Computed values

Task: estimate the DFT (r2SCAN) result for InO$_3$Ti in P-31m.
Answer: calculated E$_{gap}$ 2.42 eV

Q: What does DFT (r2SCAN) give for NaMgPt in F-43m?
A: The net magnetization is 0.00 μ_B/atom.

Task: estimate the DFT (r2SCAN) result for half-Heusler LiSbZn.
Answer: cell volume per atom 20.4 A^3/atom

Task: estimate the DFT (r2SCAN) result for B$_4$IrOs$_3$ in Pmm2.
Answer: formation enthalpy -0.24 eV per atom

Q: What does DFT-PBE give for C40 Ge$_2$Ta?
A: The net magnetization is 0.00 μ_B/atom.

Task: estimate the DFT-PBE result for As$_2$OSr$_4$ in I4/mmm.
Answer: mass density 4.39 g/cm^3, energy relative to the most stable decomposition products -38 meV atom⁻¹ and cohesive energy of the solid 3.83 eV per atom

Task: estimate the isotropic Eliashberg theory in PBEsol result for BiHgPbTa in P4/nmm.
Answer: T$_c$ (isotropic Migdal–Eliashberg) 3.5 K

Q: What does r²SCAN+U give for PbFeF7 in C2/c?
A: The mass density is 5.40 g/cm^3.

Q: What does DFT-PBE give for RbRu2P2 in I4/mmm?
A: The net magnetization is 0.00 μ_B/atom.

Q: What does DFT-PBEsol give for C$_2$HfTa in P4/mmm?
A: The transverse acoustic velocity v$_T$ in polycrystalline form is 3.955 km/s and the elastic-constant Debye temperature T$_D$ is 576.3 K.

Q: What does DFT (r2SCAN) give for B$_2$KNbO$_6$ in Cc?
A: The formation enthalpy is -2.69 eV per atom.

Q: What does DFT (r2SCAN) give for As$_2$Be$_3$ in P4$_2$/nmc?
A: The cell volume per atom is 14.8 A^3/atom.

Q: What does DFT-PBE give for TiMo3 in Cmmm?
A: The DOS within ~0.2 eV of E$_F$ is 0.894 states/eV per atom and the Fermi velocity averaged over the Fermi surface is 4.315 10⁵ m/s.

Task: estimate the vdW-DF-cx result for Rb in Im-3m ((111) in-plane biaxial strain of +1.6%).
Answer: calculated E$_{gap}$ 0.00 eV
Experiment gives unstrained Rb (Im-3m) a band gap of 0 eV (a metal, no gap).

Q: What does hybrid DFT (HSE06) give for LiScO2 in I41/amd?
A: The calculated E$_{gap}$ is 5.73 eV.

Q: What does DFT (r2SCAN) give for Ba$_2$Mn$_3$O$_2$Sb$_2$ in I4/mmm?
A: The mass density is 6.02 g/cm^3, the energy relative to the most stable decomposition products is 6 meV atom⁻¹, the cohesive energy of the solid is 4.22 eV per atom and the density of states at the Fermi level is 0.16 per eV per atom.

Task: estimate the r²SCAN+rVV10 result for AsKZn in P6$_3$/mmc.
Answer: static dielectric constant ε$_0$ 11.6

Task: estimate the DFT (r2SCAN) result for AlNbTa$_6$ in Pmn2$_1$.
Answer: majority-minus-minority spin polarisation of the current 0.0 %, min. plasma freq. over all directions 2.24 eV, highest Drude plasma frequency along any direction 2.82 eV, ρλ figure of merit 17.6 10⁻¹⁶ Ω m², (ρλ)_min (best transport axis) 15.1 10⁻¹⁶ Ω m² and ρλ figure of merit along the least favorable axis 21.6 10⁻¹⁶ Ω m²

Task: estimate the hybrid DFT (HSE06) result for Si$_3$Sn in P3m1 ((0001) in-plane biaxial strain of +2%).
Answer: calculated E$_{gap}$ 0.49 eV

Q: What does DFT (r2SCAN) give for C$_2$LaRe in Cmcm?
A: The mass density is 9.18 g/cm^3, the cohesive energy of the solid is 6.91 eV per atom and the density of states at the Fermi level is 0.54 per eV per atom.

Q: What does DFT-PBE give for TmPdGa in Pnma?
A: The mass density is 9.90 g/cm^3, the energy relative to the most stable decomposition products is -51 meV atom⁻¹ and the density of states at the Fermi level is 0.54 per eV per atom.

Q: What does DFT (r2SCAN) give for AlGaN$_2$ in R-3m?
A: The calculated E$_{gap}$ is 2.64 eV.

Q: What does DFT (r2SCAN) give for As$_4$KTh$_3$ in R-3m?
A: The mass density is 7.21 g/cm^3, the cohesive energy of the solid is 5.16 eV per atom and the density of states at the Fermi level is 0.284 per eV per atom.

Task: estimate the DFT (r2SCAN) result for IrSnTi in F-43m.
Answer: mass density 10.14 g/cm^3, energy relative to the most stable decomposition products 59 meV atom⁻¹, cohesive energy of the solid 5.69 eV per atom and density of states at the Fermi level 0.86 per eV per atom

Task: estimate the DFT (r2SCAN) result for SrMn2H6 in P6/mmm.
Answer: largest local moment 2.94 μ_B, volume magnetization μ$_{0M}$ 0.00 T, spin polarization ratio at the Fermi energy (absolute value) 0.0 % and energy of the lowest non-ferromagnetic order relative to the ferromagnetic state -8 meV per magnetic atom

Task: estimate the VASP (PBEsol) result for GaSb, doped with 10^20.21 cm⁻³ Zn, grown at 700 °C with anion share 1.
Answer: common logarithm of the number of holes per cubic centimeter 20.21, acceptor ionization energy E$_A$ 0.0105 eV, compensating charge density (log10 of the value in cm⁻³) 16.26 and chemical potential excess over saturation -0.478 eV

Q: What does PBE+D3(BJ) give for a sheet of ZrSeTe in P3m1 (4 layers)?
A: The cleaving energy is 0.50 J/m2.

Task: estimate the DFT (r2SCAN) result for Au$_5$K$_3$Pb in Imma.
Answer: cell volume per atom 26.5 A^3/atom

Task: estimate the SevenNet-0 (machine-learned potential) result for CoTa$_2$ in Fm-3m.
Answer: cell volume per atom 17.2 A^3/atom
Experimentally, CoTa2 (I4/mcm) has a volume of 15.49 Å³/atom (diffraction).

Q: What does WC give for a film, in (001) orientation, of Cu$_4$Pt (~13 Å thick ({110} of the parent cubic lattice))?
A: The E$_{vac}$ − E$_F$ is 4.19 eV.

Task: estimate the DFT-PBEsol result for cubic Rb$_3$Sb (remark: doubtful).
Answer: relative permittivity ε$_r$ (electronic contribution, averaged over directions) 7.545 and mean long-wavelength refractive index 2.747

Task: estimate the HSE06@PBE result for InGaN2 in P3m1 (+2.4% biaxial strain in the (0001) plane).
Answer: calculated E$_{gap}$ 1.29 eV
When In0.5Ga0.5N (alloy, wurtzite, P63mc) is measured, the band gap is 1.75 eV (film, 295 K, optical absorption).